Calculated properties

At the PBEsol, quasi-harmonic to first order, at constant pressure, with the electrons' part, if any level, rock-salt titanium monocarbide (TiC) (#225) shows a heat capacity at constant pressure at 300 K by PBEsol of 34.4 J/(mol K). When TiC (Fm-3m) is measured, the heat capacity is 33.9 J/(mol K) (300 K).
At the PET-OMAD-S (machine-learned potential) level, Hf2TaC2N (#164) shows an entropy at 298.15 K of 123.24 J/(mol K).
According to r2SCAN+rVV10, harmonic, BaOs2Sb2 (#139) (element: Sb) has a ratio of the lowest phonon gap's upper edge to its lower (1 if there is no gap) by r2SCAN of 1.25, a zero-point energy by r2SCAN of 24.3 meV per atom, a vibrational entropy at 298 K by r2SCAN of 205.0 J/(mol K), a mean frequency of Sb's vibrations by r2SCAN of 165 cm⁻¹, a mean force constant of Sb by r2SCAN of 225 N/m and a root-mean-square displacement of Sb along one axis at 0 K by r2SCAN of 0.0349 Å.
At the DFT (PBEsol) level, In2PN (#115) shows a lowest optical phonon at the zone centre (negative if imaginary) of 84.94 cm⁻¹, a mean linear thermal expansion coefficient at 300 K of 4.604 10⁻⁶/K, a mean Grüneisen parameter at 300 K of 0.705, a heat capacity at constant pressure at 300 K of 86.44 J/(mol K) and an entropy at 298.15 K of 114.12 J/(mol K).
According to PBEsol, harmonic, ScPtBi (#216) has a ratio of the lowest phonon gap's upper edge to its lower (1 if there is no gap) by PBEsol of 1.07, a zero-point energy by PBEsol of 25.7 meV per atom, a vibrational entropy at 298 K by PBEsol of 114.9 J/(mol K) and a harmonic heat capacity at 298 K by PBEsol of 71.7 J/(mol K).
According to PET-OMAD-S (machine-learned potential), zinc-blende gallium(III) phosphide (GaP) (#216) has a mean linear thermal expansion coefficient at 300 K of 4.855 10⁻⁶/K, a mean Grüneisen parameter at 300 K of 0.631, a heat capacity at constant pressure at 300 K of 44.02 J/(mol K) and an entropy at 298.15 K of 54.14 J/(mol K). In experiments on it, the linear thermal expansion coefficient is 5.3 10⁻⁶/K (zincblende, 300 K), the Grüneisen parameter is 0.76 (high-temperature value, thermal expansion), the heat capacity is 44.11 J/(mol K) (298.15 K) and the standard entropy is 52.3 J/(mol K) (cubic, 298 K).
At the PBEsol, quasi-harmonic to first order, at constant pressure level, CsCl-type LaMg shows a heat capacity at constant pressure at 300 K by PBEsol of 50.0 J/(mol K).
According to PBEsol+DMFT at 600 K, Li5Ni3O8 (#166) (double counting: following, kelvin: 600) has a magnetic ions' share of the states at the poorer edge of the gap by DMFT, taken as 0 if there is no gap or a wide band sets it of 0.0 % and an electronic heat capacity coefficient by DMFT of 45 mJ/(mol K²).
According to PET-MAD, by thermodynamic integration, Zr5Al2C3 (#166) has a melting point by a universal potential of 2797 K, a heat of fusion by a universal potential of 474 kJ/mol and a change of volume on melting by a universal potential of 2.4 %.
At the PBEsol, quasi-harmonic to first order, at constant pressure level, Ca3Ag3Sb2P (P-62m) shows a heat capacity at constant pressure at 300 K by PBEsol of 223.2 J/(mol K).
At the r2SCAN, harmonic level, Rb3BaHTe2 (#107) (element: Ba) shows a ratio of the lowest phonon gap's upper edge to its lower (1 if there is no gap) by r2SCAN of 5.5, a zero-point energy by r2SCAN of 30.5 meV per atom, a vibrational entropy at 298 K by r2SCAN of 327.6 J/(mol K), a harmonic heat capacity at 298 K by r2SCAN of 157.5 J/(mol K), a mean frequency of Ba's vibrations by r2SCAN of 63 cm⁻¹ and a root-mean-square displacement of Ba along one axis at 298 K by r2SCAN of 0.151 Å.
According to a learned potential, harmonic, at constant volume, on a structure that the potential relaxed and DFT didn't, LiPd2H2 (I4/mmm) (element: Pd) has a harmonic heat capacity at 298 K by a learned potential of 89.5 J/(mol K).
At the PBEsol, quasi-harmonic to first order, at constant pressure level, Sc3InO (#221) shows a heat capacity at constant pressure at 300 K by PBEsol of 115.5 J/(mol K).
According to PBEsol+DMFT at 600 K with a fixed double counting, paramagnetic, YFe2Ge2 (#139) (double counting: fixed, kelvin: 600) has a paramagnet's gap by DMFT of 0.0 eV, a mass enhancement by DMFT of 1.9, an electronic heat capacity coefficient γ by DMFT, per formula unit of 24.4 mJ/(mol K²), a paramagnet's largest lasting local moment along one axis by DMFT of 0.8 μB and a largest instantaneous local moment along one axis by DMFT of 1.89 μB. In the lab, YFe2Ge2 (ThCr2Si2 type, I4/mmm) shows a band gap of 0 eV (a metal, no gap) and a Sommerfeld coefficient of 100 mJ/(mol K²) (heat capacity).
According to PBEsol, quasi-harmonic to first order, at constant pressure, with the electrons' part, if any, Zr3Ta2Ir3N (#193) has a heat capacity at constant pressure at 300 K by PBEsol of 214.2 J/(mol K).
According to a learned potential, harmonic, at constant volume, on a structure that the potential relaxed and DFT didn't, Ti2Ir2SnAs (#115) (element: Sn) has a harmonic heat capacity at 298 K by a learned potential of 140.4 J/(mol K).
According to DFT (PBEsol), CuPt-ordered InAlP2 (#160) has a lowest optical phonon at the zone centre (negative if imaginary) of 75.37 cm⁻¹, a mean linear thermal expansion coefficient at 300 K of 3.989 10⁻⁶/K, a mean Grüneisen parameter at 300 K of 0.573, a heat capacity at constant pressure at 300 K of 87.00 J/(mol K) and an entropy at 298.15 K of 105.84 J/(mol K).
According to r2SCAN, harmonic, trilithium hexafluoroaluminate (Li3AlF6) (#5) has a ratio of the lowest phonon gap's upper edge to its lower (1 if there is no gap) by r2SCAN of 1, a zero-point energy by r2SCAN of 64.7 meV per atom and a vibrational entropy at 298 K by r2SCAN of 185 J/(mol K). Measurements on Li3AlF6 (Pna21) find a standard entropy of 187.9 J/(mol K) (298 K).
According to r2SCAN, harmonic, L12 HfAl3 (Pm-3m) has a ratio of the lowest phonon gap's upper edge to its lower (1 if there is no gap) by r2SCAN of 1.18, a zero-point energy by r2SCAN of 42.4 meV per atom and a vibrational entropy at 298 K by r2SCAN of 104.4 J/(mol K).
At the DFT (PBEsol) level, B2 PdBe (#221) shows a mean linear thermal expansion coefficient at 300 K of 10.81 10⁻⁶/K, a mean Grüneisen parameter at 300 K of 1.922, a heat capacity at constant pressure at 300 K of 43.62 J/(mol K) and an entropy at 298.15 K of 48.06 J/(mol K).
At the PET-OMat, harmonic (on a structure that the potential relaxed and DFT didn't) level, MgMnSbF7 (#1) shows a ratio of the lowest phonon gap's upper edge to its lower (1 if there is no gap) by a learned potential of 1, a zero-point energy by a learned potential of 46.7 meV per atom, a vibrational entropy at 298 K by a learned potential of 270 J/(mol K) and a harmonic heat capacity at 298 K by a learned potential of 216 J/(mol K).
At the r2SCAN, harmonic, at constant volume level, fluorite-type scandium dihydride (ScH2) shows a harmonic heat capacity at 298 K by r2SCAN of 29.7 J/(mol K).
According to a learned potential, harmonic, at constant volume, on a structure that the potential relaxed and DFT didn't, Cu3BeI5 (#1) has a harmonic heat capacity at 298 K by a learned potential of 212.4 J/(mol K).
At the DFT (PBEsol) level, PdPt3 (Pm-3m) shows a mean linear thermal expansion coefficient at 300 K of 8.596 10⁻⁶/K, a mean Grüneisen parameter at 300 K of 2.471, a heat capacity at constant pressure at 300 K of 102.60 J/(mol K) and an entropy at 298.15 K of 156.48 J/(mol K).